CoIrB2 (P-6m2) was studied in DFT (PBEsol), where its smallest principal value of the phonon-limited resistivity tensor at 300 K equals 6.78 μΩ-cm, its ratio of the resistivity along the least conductive direction to that along the most conductive equals 1.52, its Ziman resistivity ρe-ph at T = 77 K equals 1.00 μΩ-cm, its relative temperature coefficient of the electron-phonon resistivity, d(ln ρ)/dT, at 300 K equals 0.416 % per K, its electron mean free time in the Drude model at 300 K equals 28.1 fs and its ħω_p (PBEsol) equals 4.45 eV. In experiments on Pd (Fm-3m), the bulk modulus is 180.8 GPa (300 K). Pd (Fm-3m) was studied in rVV10, where its bulk modulus B equals 162 GPa. Within r2SCAN+U, MnZnCs2O4 (Pc) is found to have a crystallographic density Dx of 5.17 g/cm^3 and an E_hull (compound itself excluded from the hull) of 119 meV atom⁻¹. When unstrained ZnTe (F-43m) is measured, the longitudinal speed of sound is 3.8 km/s (298 K) and the Debye temperature is 220 K. ZnTe (F-43m) (biaxially strained by -1% in the (001) plane) was studied in DFT (PBEsol), where its polycrystalline longitudinal sound velocity equals 3.860 km s⁻¹, its isotropic aggregate VS equals 2.042 km s⁻¹ and its Debye temperature ΘD from the average sound velocity equals 224.8 K. As measured, C (diamond, Fd-3m) has a bulk modulus of 442 GPa (ultrasonic measurement). Within DFT (PBEsol), lonsdaleite (C) (P6_3/mmc) is found to have a bulk modulus B of 451 GPa. Within r2SCAN+rVV10, P2O2ClF3 (P2_1) is found to have a crystallographic density Dx of 2.30 g/cm^3, an E_hull (compound itself excluded from the hull) of 54 meV atom⁻¹ and a cohesive energy per atom of 4.24 eV per atom. dolomite-type BaTiB2O6 was studied in r2SCAN+rVV10, where its calculated bandgap equals 2.92 eV. RuMo (R-3m) was studied in DFT (PBEsol), where its electron-phonon resistivity at 300 K equals 15.1 μΩ-cm. When HgTe (F-43m) at ambient pressure is measured, the longitudinal speed of sound is 2.76 km/s (298 K). When HgTe (zincblende, F-43m) at ambient pressure is measured, the Debye temperature is 143 K (T → 0 limit, from elastic constants, ultrasonic pulse superposition). Within DFT (PBEsol), coloradoite (HgTe) (external pressure of 8 GPa) is found to have a polycrystalline longitudinal sound velocity of 3.205 km s⁻¹, an isotropic aggregate VS of 1.021 km s⁻¹ and a Debye temperature ΘD from the average sound velocity of 111.1 K. Within DFT (r2SCAN), RuCoSr2O6 (P-1) is found to have a crystallographic density Dx of 6.00 g/cm^3, an E_hull (compound itself excluded from the hull) of 6 meV atom⁻¹ and a cohesive energy per atom of 5.25 eV per atom. hcp Zn (P6_3/mmc) was studied in DFT (r2SCAN), where its ρλ figure of merit for basal-plane transport equals 10.30 10⁻¹⁶ Ω m² and its ρλ along the c-axis equals 8.326 10⁻¹⁶ Ω m². Be5CuPt (P-6m2) was studied in DFT (r2SCAN), where its crystallographic density Dx equals 7.54 g/cm^3, its cohesive energy per atom equals 4.32 eV per atom and its density of states at the Fermi level equals 0.11 per eV per atom.